TaV2P [Cmcm] by r2SCAN → closest V–P contact distance 2.35 angstrom, closest Ta–P contact distance 2.57 angstrom
Co2FeAl [No. 225], [111] axis strained uniaxially by -0.75% by optB88-vdW → D(E) averaged from about 0.2 eV below to about 0.2 eV above E_F 0.292 states/eV per atom, mean Fermi speed 5.834 10⁵ m/s, spin polarization around the Fermi energy 46.26 %, maximum local spin moment 2.689 Bohr magnetons, strain-induced change in total energy 0.688 meV/atom, uniaxial stress (+ tensile, − compressive) -2.537 GPa; vs measured: CoFe0.5Al0.5 (Pm-3m): ordered moment 2.68 μB (film, 10 nm, for Fe, 300 K, XMCD sum rules)
ZrF4 [P21/c], interstitial H by r2SCAN with HSE06 band edges → emission bandwidth at 300 K for hole capture by a center of charge 0 0.80 eV
Na2Ce2NpS6 [No. 12] by r2SCAN+rVV10 shifted to the HSE06 gap → long-wavelength refractive index 2.23, high-frequency dielectric constant ε_∞ 4.98, real refractive index (589 nm) 2.64, long-wavelength birefringence 0.318, refractive-index anisotropy at 589 nm 0.782, optical absorption edge at 1 μm⁻¹ (direct transitions only) 2.30 eV
MnCoRhGa [No. 216], (1 1 1) slab, a half-occupied layer of Co termination above Ga by r2SCAN → electron work function 4.33 eV
GaAlS3 [Cc] by PBEsol → V/N 21.3 A^3/atom
RbPuVCl6 [No. 163] by r2SCAN+U+rVV10 → closest V–Cl contact distance 2.50 angstrom, closest Pu–Cl contact distance 2.72 angstrom, closest Rb–Cl contact distance 3.23 angstrom
NiInTeO6 [No. 102] by r2SCAN+U (remark: may be too low, without LO-TO splitting) → upper limit of the phonon spectrum 747 1/cm
Rb2SeI4 [No. 139] by SevenNet-0 (machine-learned potential) → minimum optical phonon frequency ω_min at the Γ point (imaginary modes negative) 20.18 1/cm
Ca5CuIn4 [No. 123] by r2SCAN → E_f -0.45 eV atom⁻¹
AcSi7P10 [P1] by r2SCAN → actinium electric field gradient (V_zz) -10.7 ×10²¹ V/m², electric field gradient asymmetry η at the actinium nucleus 0.74
Ta3Cu5 [No. 123], (001) biaxial strain, ε = +2.4% by r2SCAN → calculated band gap E_g 0.00 eV
Na2PtH6 [No. 225], Cd_Na, equilibrated with the crystal's decomposition phases by r2SCAN with HSE06 band edges (remark: further charges may be stable) → midgap formation energy 1.23 eV
Cs3La2NpSe6 [No. 12] by r2SCAN+rVV10 shifted to the HSE06 gap → calculated absorption onset relative to the band gap 0.13 eV, optical absorption edge at 10 μm⁻¹ (direct transitions only) 3.79 eV, direct absorption coefficient at 589 nm 0.00 per μm, limiting efficiency of a 0.5-micrometre-thick solar cell based on the direct absorption spectrum 16.7 %
La5RuAg [C2/c] by r2SCAN → number of electrons in occupied 4d states per Ag atom 9.7, occupied Ag 4d band center relative to the Fermi level -4.87 eV
LiTaO3 [Pnma] by r2SCAN → density 7.72 g/cm^3, E_compound − E_competing phases 111 meV/atom, cohesive energy (E_coh) 6.45 eV atom⁻¹; vs measured: LiTaO3 (R3c): density 7.454 g/cm³
ZrOTe [No. 129] by r2SCAN and r2SCAN+rVV10 → ω_LO,max 605 1/cm
ZrV2O7 (zirconium vanadate) [No. 205] by r2SCAN → B_0 77 GPa; vs measured: bulk modulus 17 GPa (high-pressure synchrotron X-ray powder diffraction)
LaInO3 [P21/m], at 300 K by r2SCAN → v_median of heat carriers along the axis of smallest κ 1.6 km/s, τ_median of heat carriers along the axis of smallest κ 16 ps
NaLa6OsI12 [No. 148], at 300 kelvin by r2SCAN+rVV10 → lattice thermal conductivity (k_L) 0.55 W/(m K), phonon thermal conductivity of the isotopically pure crystal 0.55 W/(m K), phonon thermal conductivity κ_ph in grains of size 100 nm 0.41 W/(m K), phononic thermal diffusivity 0.55 mm²/s, isochoric volumetric heat capacity 0.99 MJ/(m³ K), anharmonic linewidth/frequency (heat-capacity-weighted, %) 3.0
ZrPd8Zn2 [No. 12] by r2SCAN → calculated band gap E_g 0.00 eV
PtSbSe [No. 31], (0 1 0) slab, 20.7 Å thick film by MACE-MPA-0 (machine-learned potential) → surface formation energy 1.13 J m⁻²
CaMg3Nb5 [No. 129] by r2SCAN → V/N 21.6 A^3/atom
Zr4PdZn [No. 123] by r2SCAN → closest Zr–Pd contact distance 2.91 angstrom, closest Zr–Zn contact distance 2.91 angstrom